Comparing methods with experiment: volume

Hf2Fe (Fd-3m). Calculations give 18.25 Å³/atom with r²SCAN. Experiment gives 18.11 Å³/atom (diffraction) and 18.29 Å³/atom (diffraction).

LaCu6 (Pnma). Calculations give 14.89 Å³/atom with r²SCAN. Measurements give 15.47 Å³/atom (diffraction).

Cs2TiP4O13 (P-1). Calculations give 15.97 Å³/atom with r²SCAN and 16.49 Å³/atom with HSE06. Experiment gives 15.60 Å³/atom (diffraction).

C7H11Cl3O (P-1). Calculations give 10.59 Å³/atom with r²SCAN+rVV10. Experiment gives 11.51 Å³/atom (180 K, diffraction).

Cs2PoBr6 (Fm-3m). Calculations give 36.62 Å³/atom with PBEsol, 38.48 Å³/atom with r²SCANh, 36.5 Å³/atom with r²SCAN+rVV10, 48.48 Å³/atom with rMS-RPBEl, 38.58 Å³/atom with r²SCAN, 38.05 Å³/atom with PET-MAD-S 1.6 (machine-learned potential), 34.05 Å³/atom with PBEsol+D3(BJ)-ATM+SOC and 38.65 Å³/atom with r²SCAN+SOC. In the lab it is 36.87 Å³/atom (diffraction).

cubic Laves phase NbCr2. Calculations give 14.41 Å³/atom with BLYP, 14.04 Å³/atom with SevenNet-l3i5 (machine-learned potential), 13.19 Å³/atom with LDA, 13.77 Å³/atom with r²SCAN, 13.86 Å³/atom with PET-OMATPES (a learned potential that was trained on r²SCAN), at its own relaxed structure and not DFT's, 13.51 Å³/atom with PBE0, 13.52 Å³/atom with PET-OMAD-S (machine-learned potential) and 13.51 Å³/atom with HSE06. Measurements give 14.13 Å³/atom (diffraction).

Zn3(BO3)2 (C2/c). Calculations give 11.13 Å³/atom with r²SCAN. In the lab it is 11.16 Å³/atom (diffraction).

NdNi4B (Imma). Calculations give 12.59 Å³/atom with r²SCAN. Measurements give 12.88 Å³/atom (diffraction).

stibivanite-2O (VSb2O5). Calculations give 15.06 Å³/atom with r²SCAN+U. Experiment gives 14.77 Å³/atom (diffraction).

K2Be3Mn2F12 (P213). Calculations give 13.64 Å³/atom with r²SCAN+U. Measurements give 13.46 Å³/atom (293 K, diffraction).

C20O2I2F8 (P21/c). Calculations give 12.68 Å³/atom with r²SCAN+rVV10. Experiment gives 13.07 Å³/atom (100 K, diffraction).

α-cristobalite SiO2. Calculations give 15.18 Å³/atom with PBE, 13.28 Å³/atom with PBE+D3, 15.51 Å³/atom with MACE-MPA-0 (machine-learned potential), 14.1 Å³/atom with LDA, 15.26 Å³/atom with PET-OMat-S (machine-learned potential), 14.92 Å³/atom with PBEsol, 14.34 Å³/atom with r²SCAN and 14.85 Å³/atom with PET-OMAD-S (machine-learned potential). Experiment gives 14.40 Å³/atom (338 K, diffraction).

Fe3(PO4)2 (P21/c). Calculations give 13.06 Å³/atom with HSE06 and 12.95 Å³/atom with r²SCAN+U. Measurements give 11.52 Å³/atom (60 K, diffraction) and 11.48 Å³/atom (10 K, diffraction).

FeAlF5 (Immm). Calculations give 12.69 Å³/atom with vdW-DF2, 12.33 Å³/atom with PET-OMat-S (machine-learned potential), 11.91 Å³/atom with HSE06, 11.24 Å³/atom with LDA, 12.26 Å³/atom with PBE, 11.77 Å³/atom with PBEsol, 11.73 Å³/atom with r²SCAN and 11.81 Å³/atom with r²SCAN+U. In the lab it is 11.71 Å³/atom (diffraction).

C9H3F5O2 (P-1). Calculations give 10.3 Å³/atom with r²SCAN+rVV10. In the lab it is 10.88 Å³/atom (100 K, diffraction).

Lu2CoGa3 (P63/mmc). Calculations give 18.44 Å³/atom with PBE. Experiment gives 18.46 Å³/atom (diffraction).